{"formula": "RhMnCsCl6", "sg": "P312", "xc": "r2SCAN+U+rVV10", "asymptotic Curie temperature [K]": 0.35}
{"formula": "Bi6ZrO16P2", "sg": "C2", "xc": "DFT-r2SCAN", "remark": "signs depend on the cell's orientation", "piezoelectric stress constant (e14) [C/m²]": 0.18, "piezoelectric stress constant (e16) [C/m²]": 0.20, "piezoelectric stress constant (e21) [C/m²]": 0.98, "piezoelectric stress constant (e22) [C/m²]": 1.65, "piezoelectric stress constant (e23) [C/m²]": 0.60, "piezoelectric stress constant (e25) [C/m²]": -0.49}
{"formula": "VMnS4", "sg": "C2/m", "xc": "r2SCAN+rVV10", "CIE 1976 lightness": 68, "CIE a*": 0.00, "b*": 3, "chroma (C*_ab)": 3}
{"formula": "SrF2", "sg": "P-62m", "case": "at 300 K", "xc": "DFT-r2SCAN", "median mean free path (MFP) of heat-conducting phonons [nm]": 7.7, "median velocity of the phonons responsible for heat conduction [km s⁻¹]": 2.8, "median lifetime of heat-carrying phonons [ps]": 2.3}
{"formula": "spinel Cr2ZnS4", "sg": "Fd-3m", "xc": "optB88-vdW", "calculated E_g^dir [eV]": 0.93}
{"formula": "Bi2Ca2Se5", "sg": "P-3m1", "xc": "r2SCAN+rVV10", "inverse volume compressibility [GPa]": 36.5}
{"formula": "AgPdO2", "sg": "P2/m", "xc": "DFT-r2SCAN", "volume per atom [Å^3/atom]": 13.2}
{"formula": "Cs2PaB2O6", "sg": "R-3m", "xc": "DFT-HSE06", "calculated E_g^dir [eV]": 2.96}
{"formula": "EuCN2", "sg": "Pnma", "xc": "r2SCAN shifted to the HSE06 gap", "calculated onset energy in excess of the band gap E_g [eV]": 0.32, "optical absorption edge at 10 μm⁻¹ (direct transitions only) [eV]": 2.87, "589 nm absorption coefficient due to k-conserving transitions [per μm]": 0.00, "ideal solar cell efficiency for a 0.5 μm thick absorber with direct absorption only [%]": 8.7}
{"formula": "Er2Ni2In", "sg": "Cmmm", "xc": "DFT-r2SCAN", "mean Bader charge on erbium atoms [e]": 1.47, "mean Bader charge on nickel atoms [e]": -1.05, "mean Bader charge on indium atoms [e]": -0.85}
{"formula": "AuGeTe", "sg": "P21/c", "xc": "r2SCAN+rVV10", "DOS at the Fermi level [per eV per atom]": 0.33}
{"formula": "wurtzite-stannite HgCu2GeS4", "xc": "HSE06 + spin-orbit coupling", "intrinsic charge-carrier density (n_i, 900 K) [cm⁻³]": 2.5e+16}
{"formula": "Tl2CdBr3F", "sg": "Immm", "xc": "r2SCAN+rVV10", "effective mass of electrons along the crystallographic a axis [m_e]": 0.28, "electron effective mass along the b axis [m_e]": 0.34, "electron m* (∥ c) [m_e]": 22}
{"formula": "CdO", "sg": "Fm-3m", "xc": "r2SCAN with HSE06 band edges", "p-type pinning level above the valence band edge [eV]": 0.51, "n-type pinning energy below the conduction band minimum [eV]": -2.25}
{"formula": "RaAu2F12", "sg": "P-4m2", "xc": "r2SCAN+rVV10", "⟨V_Bader⟩(Ra) [Å³]": 27.9, "⟨V_Bader⟩(Au) [Å³]": 11.4, "⟨V_Bader⟩(F) [Å³]": 15.1}
{"formula": "SnZn2O4", "sg": "Pbam", "xc": "r2SCAN+rVV10", "total magnetic moment per atom [μ_B/atom]": 0.00}
{"formula": "LaNi4Ge", "sg": "Cmmm", "xc": "PET-OMat-S (machine-learned potential)", "lowest optical phonon frequency at Γ (imaginary shown as negative) [cm⁻¹]": 91.95}
{"formula": "ordered MoSe0.5S1.5", "sg": "P3m1", "case": "neutral S vacancy (V_S), under sulfur-rich conditions", "xc": "HSE06+D3", "formation enthalpy [eV]": 3.46}
{"formula": "HfSc4N5", "sg": "Immm", "xc": "DFT-r2SCAN", "DOS at the Fermi level [per eV per atom]": 0.13}
{"formula": "UTe4Br5", "sg": "P-1", "xc": "r2SCAN+rVV10 shifted to the HSE06 gap", "calculated onset energy in excess of the band gap E_g [eV]": 0.12, "optical absorption edge at 10 μm⁻¹ (direct transitions only) [eV]": 2.76, "589 nm absorption coefficient due to k-conserving transitions [per μm]": 1.8, "ideal solar cell efficiency for a 0.5 μm thick absorber with direct absorption only [%]": 20.2}
{"formula": "ordered Mg0.75Zn0.25O", "sg": "Cm", "case": "Zn 2p, reference: zinc, in space group 194", "xc": "DFT-r2SCAN", "binding energy below the valence band edge [eV]": 1019.51, "chemical shift of the core level [eV]": -2.29, "initial-state contribution to the core-level shift [eV]": -4.62, "final-state relaxation component of ΔBE [eV]": 2.34}
{"formula": "NbN", "sg": "I41md", "xc": "r2SCAN shifted to the HSE06 gap", "n_∞": 4.43, "electronic contribution to the dielectric constant": 19.6, "refractive index at 589 nm": 5.87, "zero-frequency electronic birefringence Δn(0)": 0.216, "birefringence at a wavelength of 589 nm": 0.319, "optical absorption edge at 1 μm⁻¹ (direct transitions only) [eV]": 1.20}
{"formula": "Sn2GaAu7Sb2", "sg": "I4/mmm", "xc": "DFT-r2SCAN", "formation energy [eV atom⁻¹]": -0.01}
{"formula": "CdMgSSe", "sg": "R3m", "case": "+1.5% biaxial strain in the (0001) plane, other dimensions held", "xc": "DFT-r2SCAN", "lowest optical phonon frequency at Γ (imaginary shown as negative) [cm⁻¹]": 33.22, "mean clamped-ion dielectric constant": 4.927, "directionally averaged long-wavelength refractive index": 2.220}
{"formula": "Cd3Cu2Br8", "sg": "C2/m", "xc": "r2SCAN+rVV10", "energy above the hull (EAH) [meV per atom]": 18, "E_coh [eV atom⁻¹]": 2.67, "mass density [g/cc]": 5.28}
{"formula": "Ba2SeH2", "sg": "P-3m1", "case": "at a pressure of 2 GPa", "xc": "DFT-r2SCAN", "low-frequency dielectric constant": 9.4}
{"formula": "Ag4CaGe2", "sg": "Cmmm", "xc": "DFT-r2SCAN", "ρλ along the worst axis [×10⁻¹⁶ Ω m²]": 16.8}
{"formula": "pyrochlore-type In2Si2O7", "observed": "In2Si2O7 (C2/m): highest zone-centre phonon 1175 cm⁻¹ (infrared spectroscopy)", "xc": "DFT-r2SCAN", "remark": "without LO-TO splitting", "highest optical phonon frequency at Γ [cm⁻¹]": 844}
{"formula": "Ga2InN3", "sg": "Cmc21", "xc": "DFT-r2SCAN", "remark": "no self-trapped carrier was found", "energy gain upon hole self-trapping [eV]": 0.00}
{"formula": "monoclinic ZrO2", "sg": "P21/c", "case": "F on O's site next to N on O's site", "xc": "DFT-HSE06", "remark": "shallow levels aren't counted", "minimum stable charge [e]": -1}
{"formula": "VTaSi", "sg": "P-62m", "xc": "DFT-r2SCAN", "magnetic moment on the tantalum atom [μ_B]": -0.12, "magnetic moment on the vanadium atom [μ_B]": 1.16}
{"formula": "InScYN3", "sg": "P2/m", "xc": "DFT (LDA)", "calculated lowest direct bandgap [eV]": 1.200}